Computed values

compound & symmetry & case & functional & remark & result & lab value \\
\hline
orthorhombic Au$_4$Pd$_3$Y & Immm, #71 & - & r²SCAN & - & interband ε$_2$ at 0.5 eV 96; interband ε$_2$ at 0.75 eV 43; interband ε$_2$ at 1 eV 30; interband ε$_2$ at 1.25 eV 22; interband ε$_2$ at 1.5 eV 17; interband ε$_2$ at 2 eV 18 & - \\
trigonal MoAgCsCl$_6$ & P312, #149 & - & r²SCAN+U+rVV10 & - & ab-plane hole mass 5.3 m_0; hole effective mass along [001] 13 m_0 & - \\
orthorhombic NpNa$_2$CsO$_5$ & Immm, #71 & - & r²SCAN shifted to the HSE06 gap with spin–orbit coupling & - & RI at 589 nm (along a) 1.95; refractive index at 589 nm for light polarized along b 1.97; refractive index n$_c$ at 589 nm 1.97 & - \\
SrMgP3O2N5 & P21/c & at 300 K & r²SCAN & - & median free path ℓ of the phonons that carry heat 40 nm; median heat-carrier speed 3.8 km/s; median relaxation time of heat-carrying phonons 8.9 ps & - \\
tetragonal NiPd$_5$(101) & P4/mmm, #123 & 5.3 Å thick film & PBEsol+DMFT & - & largest persistent d-electron local moment in the paramagnet 0.841 μB; max. instantaneous d moment 1.056 μB & - \\
monoclinic Cu$_5$CoTi$_6$(001) & C2/m, #12 & 18.9 Å thick film & GGA-PBEsol & - & work function Φ 4.03 eV & - \\
monoclinic K$_2$PdN$_4$O$_{12}$ & P2$_1$/c, #14 & - & r²SCAN & - & average Bader volume of K 20.5 Å^3; average Bader volume of Pd 19.0 Å^3; average Bader volume of N 5.8 Å^3; average Bader volume of O 15.5 Å^3 & - \\
Na3Mo(PO4)2 & P-3m1 & - & HSE & - & maximum absolute site-projected moment within Mo spheres 1.72 μB & - \\
rhombohedral Al$_2$W$_3$V$_3$ & R32, #155 & - & r²SCAN & - & elastic tensor component C$_{11}$ 340 GPa; elastic tensor component C$_{12}$ 141 GPa; elastic tensor component C$_{13}$ 160 GPa; elastic tensor component C$_{33}$ 348 GPa; elastic tensor component C$_{44}$ 106 GPa; elastic tensor component C$_{14}$ 31.6 GPa & - \\
cubic VHfF$_6$ & Fm-3m, #225 & - & r²SCAN+U & - & average spin moment per V atom including induced moments 3 μB & - \\
LiMn2TiO6 & P1 & - & r²SCAN+U & - & magnetization 0.83 T & - \\
tetragonal HfGeO$_4$ & I4$_1$/a, #88 & Ge$_\text{i}$ center, at the defect's most favorable μ limit & r²SCAN with HSE06 band edges & further charges may be stable & energy of defect formation with the Fermi level at the gap centre 5.25 eV & - \\
V2Ru & P-3m1 & - & SevenNet-l3i5 (machine-learned potential) & - & elastic stiffness c44 18.37 GPa; Poisson's ratio (Voigt–Reuss–Hill average) 0.410; polycrystalline P-wave velocity 5.697 km/s; transverse acoustic velocity v$_T$ in polycrystalline form 2.221 km/s; θ$_D$^el 314.9 K & - \\
tetragonal SnPt$_6$Ni & P4/mmm, #123 & - & r²SCAN & - & 3d-projected local density of states at the Fermi level per eV per nickel atom 0.76; 5d-projected local density of states at the Fermi level per eV per platinum atom 0.87; 5s-projected local density of states at the Fermi level per eV per tin atom 0.12; 5p-projected local density of states at the Fermi level per eV per tin atom 0.18 & - \\
Ca4Ga2N & I41/amd & - & r²SCAN & - & formation energy -0.69 eV atom⁻¹ & - \\
hexagonal Mo$_3$Ta$_4$ & P6/mmm, #191 & - & GGA-PBEsol & - & lowest zone-centre optic mode frequency (negative when imaginary) 91.47 cm-1; phonon contribution to the basal-plane electrical resistivity at room temperature 46.10 μΩ cm; e-ph resistivity at room temperature (I ∥ c) 44.49 μΩ cm; λ$_e$-ph 0.776; electronic mean free path ℓ at room temperature 3.036 nm & - \\
tetragonal InAsO$_4$ & I4$_1$/amd, #141 & - & r²SCAN & - & lowest zone-centre optic mode frequency (negative when imaginary) 74.87 cm-1; relative permittivity ε$_r$ (electronic contribution, averaged over directions) 3.691; isotropically averaged refractive index n(λ → ∞) 1.921; Δn (n$_e$ − n$_o$) 0.127 & - \\
Pd$_2$Si/Ga$_2$AsSb(001) metal-semiconductor junction & - & - & r²SCAN with HSE06 band edges & this method failed a lab check: a barrier's change between two contacts on one III–V crystal; this method failed a lab check: a barrier's change between two nitrides or other such compounds on Si or Ge & n-type Schottky barrier height 0.156 eV; p-type Schottky barrier height 0.255 eV & - \\
orthorhombic AlZn$_5$Rh$_6$ & Cmmm, #65 & - & r²SCAN & - & incompressibility 199 GPa & - \\
monoclinic C$_5$H$_3$BrOS & P2$_1$/c, #14 & - & rVV10 & - & cell volume per atom 13.3 A^3/atom & volume 13.64 Å³/atom (100 K, diffraction) \\
Tl2La2PaS6 & C2/m & - & r²SCAN+rVV10 & - & formation energy -1.75 eV atom⁻¹ & - \\
Sr5VSb4 & R3 & - & r²SCAN & - & magnetic moment per atom 0.00 μ_B/atom & - \\
trigonal SnGe$_5$ & P3m1, #156 & under 4.5 GPa & GFN1-xTB (tight binding) & without LO-TO splitting & highest optical phonon frequency at Γ 275 cm-1 & - \\
rhombohedral AlAcF$_6$ & R-3m, #166 & - & r²SCAN & - & Al 3p PDOS per atom integrated over occupied states 0.5; aluminum 3p band centre (filled states only, valence band top at zero) -3.39 eV; Ac 6d PDOS per atom integrated over occupied states 0.8; actinium 6d band centre (filled states only, valence band top at zero) -2.80 eV; Ac 5f PDOS per atom integrated over occupied states 0.3; actinium 5f band centre (filled states only, valence band top at zero) -2.42 eV & - \\